DFT results

crystal  symmetry  system  method  remark  result  experimental value
ScCoCuAl  F-43m  -  r2SCAN+SOC  -  orbital contribution to the Co magnetic moment with spins oriented along the c axis 0.054 Bohr magnetons; orbital contribution to the Cu magnetic moment with spins oriented along the c axis 0.003 Bohr magnetons; cobalt orbital moment m_orb for S ∥ a 0.056 Bohr magnetons; copper orbital moment m_orb for S ∥ a 0.000 Bohr magnetons  -
Ge₂SbTe₄  C2/m, No. 12  -  r2SCAN+rVV10  -  principal component of the electric field gradient at the germanium site 1.01 ×10²¹ V/m²; EFG asymmetry parameter η at the Ge site 0.71; Ge quadrupolar coupling magnitude 4.76 MHz; highest nuclear quadrupole resonance frequency of germanium 0.760 MHz; principal component of the electric field gradient at the antimony site 5.24 ×10²¹ V/m²; EFG asymmetry parameter η at the Sb site 0.82  -
SrMoSiO5  C2/c  -  r2SCAN+U  without LO-TO splitting  highest phonon wavenumber at q = 0 (without LO–TO splitting) 900 cm^-1  -
ScZr2Al  Cmcm  -  r²SCAN  -  formation energy from the elements -0.26 eV atom⁻¹  -
Zr6CI14  Cmce  -  r2SCAN+rVV10  -  principal component of the electric field gradient at the carbon site -0.74 ×10²¹ V/m²; EFG asymmetry parameter η at the C site 0.03  -
InZnAu₄La  I4̄m2, No. 119  with the lattice vectors of SrAu₄ZnIn  PBEsol  -  electronic density of states near the Fermi level (within about 0.2 eV) 0.373 states/eV per atom  -
Ca₂Ge₃O₈  C2/m, No. 12  vacant oxygen site, 8j site at (0.1, 0.22, 0.89), most favorable growth conditions for the defect  r2SCAN with HSE06 band edges  further charges may be stable  defect formation energy of the +2 charge state for E_F at the valence band edge -3.81 eV; defect formation energy of the +1 charge state for E_F at the valence band edge -0.78 eV; defect formation energy of the 0 charge state for E_F at the valence band edge 1.91 eV  -
Bi₂GeSe₄  R3̄m, No. 166  vacant selenium site, Wyckoff position 6c at (0, 0, 0.13)  DD-RSH-CAM  further charges may be stable  ε(+1/+2) − E_v 0.74 eV; E_c − ε(+1/+2) 0.00 eV; ε(0/+1) − E_v 0.74 eV; E_c − ε(0/+1) 0.00 eV  -
NaSn(C₂O₄)F·H₂O  P1̄, No. 2  -  r2SCAN+rVV10  -  principal component of the electric field gradient at the sodium site 1.03 ×10²¹ V/m²; EFG asymmetry parameter η at the Na site 0.25; Na quadrupolar coupling magnitude 2.58 MHz; highest nuclear quadrupole resonance frequency of sodium 1.30 MHz; principal component of the electric field gradient at the tin site -25.8 ×10²¹ V/m²; EFG asymmetry parameter η at the Sn site 0.18  -
C₁₀H₁₄  P2₁/c, No. 14  -  r2SCAN+rVV10  -  ΔE_hull 83 meV/atom; atomization energy per atom 4.68 eV atom⁻¹; crystal density 1.11 g/cm³  -
WMo3Se4S4  P3m1  -  r2SCAN+rVV10  -  mean Bader charge on tungsten atoms 1.48 e; mean Bader charge on molybdenum atoms 1.13 e; mean Bader charge on selenium atoms -0.51 e; mean Bader charge on sulfur atoms -0.71 e  -
Cs4OsH6  Im-3m  189Os Mössbauer spectrum  r2SCAN+rVV10  -  osmium isomer shift δ_IS (rel. to Ir-189 source) 0.25 mm/s  -
HoB4  P4/mbm  -  r²SCAN  -  real part of the dielectric function at 633 nm 0.67; absorptive part ε_2 of the complex permittivity for 633 nm light 7.5  -
Rb₄SiTe₄  P4₂/nmc, No. 137  -  r2SCAN+rVV10  -  closest Si–Te contact distance 2.53 Å; closest Rb–Te contact distance 3.64 Å  -
CaFeRuB2  I-4m2  -  r²SCAN  -  free-carrier plasma energy without interband screening 2.51 eV; minimum unscreened plasma energy over polarizations 0.55 eV; energy of the lowest-lying plasmon 14.72 eV; absorptance averaged over the solar spectrum in the opaque limit 55 %; luminous transmittance of a 10 nm thick film 42 %; spectral width of the hyperbolic regime 0.05 eV  -
Pm-3m ThTe(100) on Cmc21 WP2(111)  -  -  r2SCAN+rVV10  -  work of separation 3.68 J/m²; closest atomic contact across the interface 2.65 Å; V_CPD -0.66 eV  -
FeCo4  I4/m  -  r²SCAN  -  crystal density 8.70 g/cm³; atomization energy per atom 4.78 eV atom⁻¹; DOS at the Fermi level 0.72 per eV per atom  -
AlZn₂O₂N  Cmc2₁, No. 36  carbon substituting for nitrogen  r2SCAN with HSE06 band edges  further charges may be stable  300 K emission peak width (FWHM) for capture of a VBM hole by the -1 charge state 0.53 eV  -
InAgCu₂  Imm2, No. 44  -  r²SCAN  -  single-crystal elastic constant C44 27.1 GPa; single-crystal elastic constant C55 62.7 GPa; single-crystal elastic constant C66 65.9 GPa  -
C₆H₈N₂  P2₁/c, No. 14  -  r2SCAN+rVV10  -  cell volume per atom 8.7 Å³/atom  volume 9.10 Å³/atom (5 K, diffraction)
glassy Si₀.₉₃Al₀.₀₇O₀.₅₇N₀.₉₃  -  -  r²SCAN  a learned potential made the glass  static relative permittivity ε_r 7.448  -
V₂CuS₄  Fd3̄m, No. 227  -  r²SCAN  -  closest Cu–S contact distance 2.23 Å; closest V–S contact distance 2.41 Å  -
CsRbMgPb  P21/m  -  r²SCAN  -  principal component of the electric field gradient at the lead site 11.2 ×10²¹ V/m²; EFG asymmetry parameter η at the Pb site 0.18  -
Al₂SrAs₂O₇  R32, No. 155  (101̄1) facet  r²SCAN  -  surface energy 0.76 J/m²  -